Computed values

compound, symmetry, theory, remark, computed energy band gap [eV], measured
La2SnTe5, Pbam, HSE06, -, 0.00, -
YTaN2O, Pmc21, HSE06, -, 3.64, "YTaN2O (alloy, Pnma): band gap = 2.1 eV (diffuse reflectance)"
TbYF6, P321, r²SCAN, 4f levels left out, 8.57, -
Li6Nb2O7, P-1, HSE06, -, 1.29, -
Zn4PbTe5, R-3m, HSE06, -, 0.00, -
C8H7NO3S, P21/m, HSE06, -, 4.58, -
SrGeSe2, P21/c, HSE06, -, 1.99, -
Sn, P6/mmm, r²SCAN, -, 0.00, "Sn (α): band gap = 0.0 eV (0 K, direct)"